Simulation summary

Q: What does r²SCAN+rVV10 give for tetragonal copper tantalum vanadium telluride Cu₆TaVTe₈ (P-4m2) (remark: without LO-TO splitting)?
A: The highest optical phonon frequency at Γ is 300 1/cm.

Task: estimate the r2SCAN result for La2Zn5Si3 (P4mm).
Answer: nearest-neighbour Si–Si distance 2.37 Å, first-neighbor distance r(Zn–Si) 2.44 Å, nearest-neighbour Zn–Zn distance 2.51 Å and first-neighbor distance r(La–Si) 3.23 Å

Q: What does PBEsol give for the (100) tetragonal cesium vanadium fluoride Cs₂VF₄ surface (I4/mmm) (4.2 Å film) (remark: not the ground state)?
A: The WF is 1.2 eV.

Task: estimate the r2SCAN result for cubic Li-Au-In compound Li₂AuIn (F-43m).
Answer: bare Drude plasma energy 7.57 eV, lowest bulk plasmon energy 3.08 eV, above-plasmon transparency window width 0.00 eV, plasmonic quality factor −ε_1/ε_2 at 633 nm 4.4, solar absorptance at zero transmittance 17 % and visible light transmittance of a 10 nm film 61 %

Task: estimate the r²SCAN+rVV10 result for tetragonal tantalum telluride Ta₃Te₂ (I4/mmm).
Answer: incompressibility 69 GPa

Q: What does r2SCAN give for tetragonal SrCo₂P₂N (I4/mmm)?
A: The density of states at the Fermi level is 0.33 per eV per atom.

Q: What does r²SCAN+rVV10 give for monoclinic Sr-Rh-Ir compound Sr₂RhIr (Cm)?
A: The 4d-projected local density of states at the Fermi level per eV per strontium atom is 0.46, the 4d-projected local density of states at the Fermi level per eV per rhodium atom is 0.76 and the 5d-projected local density of states at the Fermi level per eV per iridium atom is 0.85.

Task: estimate the HSE06 result for a Fe-for-Ga substitution neighboring a B-for-Ga substitution in wurtzite gallium mononitride.
Answer: total magnetic moment in charge state +1 4 μB, total magnetic moment in charge state 0 5 μB and total magnetic moment in charge state -1 4 μB

Task: estimate the r²SCAN+rVV10 result for the monoclinic MgWO₄(110)/pyrochlore Lu₂Sn₂O₇(110) interface.
Answer: interface separation energy 1.19 J/m^2, shortest nearest-neighbour distance across the interface 2.01 Å and potential step due to the interface dipole 0.86 eV

Task: estimate the r²SCAN+rVV10 result for monoclinic rubidium cerium scandium sulfide Rb₂Ce₂ScS₆ (C2/m).
Answer: rubidium electric field gradient (V_zz) -5.62 ×10²¹ V/m², EFG asymmetry parameter η at the Rb site 0.07, magnitude of C_Q(Rb) 18.1 MHz, highest nuclear quadrupole resonance frequency of rubidium 9.08 MHz, scandium electric field gradient (V_zz) -0.68 ×10²¹ V/m² and EFG asymmetry parameter η at the Sc site 0.73

Task: estimate the AM05 result for NaCl-type rubidium bromide.
Answer: longitudinal wave velocity v_l 2.46 km s⁻¹, v_T 1.39 km s⁻¹ and Debye temperature 129 K
Measurements on it find a longitudinal speed of sound of 2.591 km/s (isotropic speed), a transverse speed of sound of 1.4 km/s (at 298 K) and a Debye temperature of 130 K (298 K, from elastic constants).

Task: estimate the HSE06+D3(BJ) result for rhombohedral Sr₃In₂O₄Te₂ (R-3m) (remark: doubtful: it includes the strain energy of another functional's geometry).
Answer: enthalpy of formation -1.6 eV atom⁻¹

Task: estimate the r2SCAN result for Sc4BiAsSe2 (P2/m).
Answer: real part ε_1 of the complex permittivity for 633 nm light 5.5 and imaginary part of the dielectric function at 633 nm 9.1

Task: estimate the r2SCAN result for the (100) tetragonal europium palladium antimonide EuPd₂Sb₂ surface (P4/nmm) (terminated by EuPd₂Sb₂ over EuPd₂Sb₂).
Answer: surface energy 0.7 J/m^2

Q: What does r2SCAN give for tetragonal cadmium thorium vanadium oxide CdThV₂O₈ (I-4m2)?
A: The Cd 4d orbital occupancy per atom is 10, the normalized first moment of the occupied Cd 4d projected density of states about the VBM is -5.90 eV, the Th 6d orbital occupancy per atom is 1.3, the normalized first moment of the occupied Th 6d projected density of states about the VBM is -2.76 eV, the Th 5f orbital occupancy per atom is 0.6 and the normalized first moment of the occupied Th 5f projected density of states about the VBM is -1.73 eV.

Task: estimate the MACE-MPA-0 (machine-learned potential) result for rhombohedral Ir-Co-Pd-Ga compound IrCo₂PdGa₄ (R-3m).
Answer: enthalpy of formation -0.4 eV atom⁻¹